Simulation summary

Q: What does r2SCAN give for the (11-20) hexagonal SnCuNd3S7 surface (P63) (half a plane of Cu2Sn2S2 termination above 2 S)?
A: The outer atoms move out from slab middle (Cu) is -0.77 Å, the outer atoms move out from slab middle (Sn) is -0.78 Å and the outer atoms move out from slab middle (S) is -0.11 Å.

Q: What does r2SCAN give for tetragonal InAu4Sr2Si3 (P-4m2)?
A: The calculated band gap is 0.0 eV.

Q: What does r2SCAN give for orthorhombic MnCrAs2 (Pmma)?
A: The states at the Fermi level is 0.36 per eV per atom.

Task: estimate the PBEsol+DMFT result for cubic CuCo4Ti (F-43m).
Answer: largest lasting moment of a d shell in the paramagnet 0.534 μB, largest instantaneous moment of a d shell 1.626 μB and mass enhancement of the quasiparticles 1.884

Task: estimate the r2SCAN+rVV10 result for TlGa3I8 (C2/m).
Answer: energy above hull 62 meV/atom, cohesive energy 2.44 eV/atom, density 4.63 g/cm³ and formation energy with spin-orbit coupling -0.487 eV/atom

Q: What does dielectric-dependent PBE0 give for amorphous B2Si2O7 on 4H-SiC (remark: a learned potential made the glass)?
A: The calculated insulator gap is 10.4 eV.

Q: What does r2SCAN+rVV10 with HSE06 band edges give for F-43m AlP(110) on Pm-3m LaAlO3(110), fit 2?
A: The valence offset (film less substrate) is 2.65 eV and the conduction offset (film less substrate) is 0.0454 eV.

Task: estimate the r2SCAN shifted to the HSE06 gap result for SrMnRhO6 (P312).
Answer: calculated onset above band gap 0.43 eV, onset of direct absorption at 10 per μm 1.57 eV, direct absorption at 589 nm 34 per μm and efficiency of an ideal solar cell 0.5 μm thick by direct absorption 20.1 %

Q: What does r2SCAN+rVV10 shifted to the HSE06 gap give for KHg(CN)2I (Cmcm)?
A: The onset of direct absorption at 1 per μm is 3.73 eV, the calculated onset above band gap is 0.18 eV, the onset of direct absorption at 10 per μm is 4.10 eV, the direct absorption at 589 nm is 0.00 per μm and the efficiency of an ideal solar cell 0.5 μm thick by direct absorption is 0.4 %.

Q: What does r2SCAN+rVV10 give for cubic ZnGa2O4(110) grown on zinc-blende ZnTe(110)?
A: The work of separation is 0.913 J/m², the shortest distance across is 1.97 Å and the interface dipole is 0.0711 eV.

Q: What does PBEsol give for Te substituting for Br in K2PtBr4 (P4/mmm) (1 in 16)?
A: The net spin moment of the cell is 1 μB.

Q: What does r2SCAN give for tetragonal RbCsS (P42/mmc)?
A: The volume is 43 Å³/atom.

Q: What does r2SCAN give for cubic Co2TiSi (Fm-3m)?
A: The density is 6.901 g/cm³, the mean distance to the nearest neighbour is 2.474 Å, the lattice constant a is 5.714 Å and the mean distance from the Ti site to its 8 nearest neighbours is 2.474 Å.
When it is measured, a = 5.744 Å (powder XRD).

Task: estimate the r2SCAN+rVV10 result for a neutral B vacancy in Rb3BAs2 (C2/c) (B-rich).
Answer: defect formation energy 0.7 eV

Task: estimate the r2SCAN result for CsAlCr2O8 (C2/m).
Answer: volume 16 Å³/atom

Task: estimate the r2SCAN+D3(BJ) result for trigonal HfWS2Te2 (P-3m1).
Answer: volume 22 Å³/atom

Task: estimate the r2SCAN+U result for trigonal TiFe2Sr3O9 (P-3m1).
Answer: bulk modulus 169 GPa

Task: estimate the r2SCAN+U result for monoclinic Fe2Bi5O12 (C2/m).
Answer: sizes of spin moments (with spin-orbit coupling, Fe) 3.93 μB

Task: estimate the r2SCAN result for the (001) tetragonal Fe2CaAs2 surface (I4/mmm) (Ca termination above As and, on the other side, As termination above 2 Fe).
Answer: mean surface energy 0.99 J/m² and mean tensile surface stress averaged over directions 0.1 N/m

Q: What does r2SCAN give for α-PbO2-type MgF2?
A: The static permittivity is 5.
Experiment gives MgF2 (P42/mnm) a static permittivity of 5 (bulk value).

Q: What does PBEsol give for SrZrP2O8 (C2/m)?
A: The lowest optical phonon at the zone centre (negative if imaginary) is -41.45 cm⁻¹, the mean electronic relative permittivity is 3.111 and the long-wavelength refractive index (mean over directions) is 1.764.

Q: What does r2SCAN give for RbH (Pm-3m)?
A: The energy above hull is 36 meV/atom, the cohesive energy is 1.76 eV/atom and the density is 3.16 g/cm³.
When RbH (Fm-3m) is measured, the cohesive energy is 82.8 kcal/mol (298 K). When RbH (rock salt, Fm-3m) is measured, the density is 2.6 g/cm³ (direct determination).

Q: What does r2SCAN+rVV10 give for MoO3-II (P21/m) ((001)-plane biaxial strain: +4.5%, cell clamped out of plane)?
A: The calculated smallest direct gap is 3.454 eV.
Experiment gives MoO3 (orthorhombic alpha-MoO3, Pnma) a smallest direct gap of 3.2 eV (nanostructure, diffuse reflectance spectroscopy).

Task: estimate the r2SCAN+rVV10 result for rhombohedral AlIn4As5 (R3m).
Answer: net moment 0.0 μB/atom